{"formula": "AlCd4Sc2Li", "sg": "P4/mmm, #123", "xc": "DFT (r2SCAN)", "bulk resistivity at room temperature [μΩ·cm]": 16.1}
{"formula": "boron nitride (BN)", "sg": "P-6m2, #187", "case": "-4.5% isotropic strain within the (0001) plane", "xc": "optB88-vdW", "electron effective mass [m_0]": 0.73}
{"formula": "MgY3N", "sg": "Pm-3m, #221", "xc": "DFT (r2SCAN)", "phonon-limited resistivity at room temperature along the most conductive direction (r2SCAN) [μΩ·cm]": 142.64, "resistivity ratio of the least conductive to the most conductive direction at the r2SCAN level": 1, "Ziman resistivity ρe-ph at T = 77 K (r²SCAN) [μΩ·cm]": 28.32, "phonon-limited temperature coefficient of resistivity α (r2SCAN, 300 K) [% per K]": 0.35, "Drude relaxation time at room temperature (r2SCAN) [fs]": 11.5, "r2SCAN plasma frequency [eV]": 1.73}
{"formula": "Sc2K2Se3S", "sg": "Pm, #6", "xc": "r²SCAN+rVV10, with polar phonons by Feynman's polaron", "hole large-polaron effective mass [m_0]": 0.708}
{"formula": "NaGeNbO5", "sg": "Cc, #9", "xc": "DFT (r2SCAN)", "E_hull (compound itself excluded from the hull) [meV per atom]": -6}
{"formula": "TaIr", "sg": "Pm-3m", "xc": "DFT (r2SCAN)", "ΔHf [eV per atom]": -0.30}
{"formula": "ZnCo3", "sg": "P63/mmc, #194", "xc": "DFT (r2SCAN)", "maximum on-site magnetic moment [μB]": 1.91, "magnetic polarization J [T]": 1.37, "unsigned degree of spin polarisation at EF [%]": 64, "energy by which FM order is favored over the best competing order [meV per magnetic atom]": 81}
{"formula": "ScBiO4", "sg": "I41md, #109", "xc": "DFT (r2SCAN)", "ΔHf [eV per atom]": -2.12}
{"formula": "TaI2Cl2", "sg": "Immm, #71", "case": "gap: G0W0, wavelength: 450, thickness: 500", "xc": "an independent-particle absorption spectrum (r²SCAN+rVV10, shifted to G0W0's gap)", "calculated energy of the absorption threshold above the fundamental gap [eV]": 0.59, "refractive index at a wavelength of 450 nm": 2.74, "Δn(450 nm)": 0.431}
{"formula": "RaLiSeF", "sg": "P4/nmm, #129", "xc": "r²SCAN+rVV10", "ΔHf [eV per atom]": -2.69}
{"formula": "Al3CuNi", "sg": "P3m1, #156", "xc": "SevenNet-0 (machine-learned potential)", "lowest optical-branch frequency at the BZ center (negative for an imaginary mode) [cm⁻¹]": 109.7}
{"formula": "Bi2Sb2Te3Se3", "sg": "R3m, #160", "xc": "r²SCAN+rVV10", "average volume per atom [Å3/atom]": 31.0}
{"formula": "Zr2ScGe", "sg": "Cmcm, #63", "xc": "DFT (PBEsol)", "net spin moment [μB per atom]": 0.00}
{"formula": "L12 Ti3Al", "sg": "Pm-3m", "xc": "DFT (PBEsol)", "K0 [GPa]": 120, "measured": "Ti3Al (P63/mmc): bulk modulus = 113 GPa"}
{"formula": "Fe2K3S4", "sg": "P-1, #2", "xc": "DFT (r2SCAN)", "ΔHf [eV per atom]": -1.09}
{"formula": "LiNiO2", "sg": "P-1", "xc": "DFT (r2SCAN)", "unsigned degree of spin polarisation at EF [%]": 100}
{"formula": "half-Heusler BiPdLu", "xc": "r²SCAN+rVV10", "calculated density [g/cm^3]": 11.47, "E_coh [eV per atom]": 4.82, "D(EF) [per eV per atom]": 0.013}
{"formula": "CuCsF6", "sg": "R-3m, #166", "xc": "DFT (r2SCAN)", "ΔHf [eV per atom]": -1.65}
{"formula": "cubic rhenium trioxide", "case": "-1% isotropic strain within the (111) plane", "xc": "DFT (LDA)", "average volume per atom [Å3/atom]": 12.9, "measured": "unstrained ReO3 (Pm-3m): volume = 13.02 Å³/atom (diffraction)"}
{"formula": "GaSrAsO", "sg": "P63mc, #186", "xc": "DFT (r2SCAN)", "net spin moment [μB per atom]": 0.00}
{"formula": "ZnPdLiGe", "sg": "F-43m, #216", "xc": "DFT (r2SCAN)", "calculated density [g/cm^3]": 7.38, "E_coh [eV per atom]": 3.17, "D(EF) [per eV per atom]": 0.22}
{"formula": "CaGeB", "sg": "P-6m2, #187", "xc": "r²SCAN, from the optical spectrum", "ħω_p (Drude) [eV]": 4.62}
{"formula": "Sc(CN2)F", "sg": "C2/m", "xc": "hybrid DFT (HSE06)", "static relative permittivity": 7.8}
{"formula": "Ta2Nb3", "sg": "R-3m", "xc": "DFT (PBEsol)", "ΔHf [eV per atom]": -0.01}
{"formula": "CoPb2TeO6", "sg": "C2/m, #12", "xc": "DFT (r2SCAN)", "calculated density [g/cm^3]": 8.99, "E_hull (compound itself excluded from the hull) [meV per atom]": 75, "E_coh [eV per atom]": 4.17, "measured": "CoPb2TeO6 (cubic, Fm-3m): density = 8.994 g/cm³ (single crystal, X-ray density from cell)"}
{"formula": "Ga2AlN3", "sg": "Fmm2, #42", "case": "sheet, 1 layer thick", "xc": "r²SCAN+rVV10", "cleavage energy Ecl [J/m2]": 0.49}
{"formula": "wurtzite ZnS", "sg": "P63mc", "xc": "DFT (PBEsol)", "average volume per atom [Å3/atom]": 19.2, "measured": "volume = 19.81 Å³/atom (diffraction)"}
{"formula": "B2CTe", "sg": "P3m1", "case": "sheet, 5 layers", "xc": "rev-vdW-DF2", "remark": "doubtful", "cleavage energy Ecl [J/m2]": 0.60}
{"formula": "γ-silver iodide", "xc": "at 0 K, LDA", "maximum clamped Pockels coefficient r^S [pm/V]": 2.75, "maximum n³r (clamped) [pm/V]": 39.7, "maximum clamped n³r/ε (ε along the applied field) [pm/V]": 5.46}
{"formula": "Cs2CF6", "sg": "P-4, #81", "xc": "hybrid DFT (HSE06)", "calculated smallest direct band-gap energy Eg,dir [eV]": 6.39}
{"formula": "Sr7Ge2Te2S7", "sg": "P3m1, #156", "xc": "DFT (r2SCAN)", "calculated EP at the smallest direct gap [eV]": 6.73}
{"formula": "NiFeV2P2", "sg": "Pmc21, #26", "xc": "DFT (r2SCAN)", "ΔHf [eV per atom]": -0.77}